Formula & Space group & Method & Remark & Result & measured \\
\hline
rhombohedral Ca$_2$SbCl & R$\bar{3}$m & r²SCAN+rVV10 & - & magnetic moment per atom 0.00 Bohr magnetons per atom & - \\
trigonal Ca$_2$Au$_2$PbBi & P3m1 & DFT (PBEsol) & - & logarithmic average phonon frequency ω$_{log}$ 7.4 meV; electron–phonon coupling constant times mean square phonon energy 34 meV² & - \\
SiC & Imm2 & DFT (PBEsol) & - & volume 11.2 Å^3/atom & SiC (27-layer polytype, R3m): volume 10.34 Å³/atom (diffraction) \\
cubic InW & Pm$\bar{3}$m & rSCAN & doubtful: it includes the strain energy of another functional's geometry & mixing energy relative to W and In in the Im$\bar{3}$m structure 945.9 meV atom⁻¹ & - \\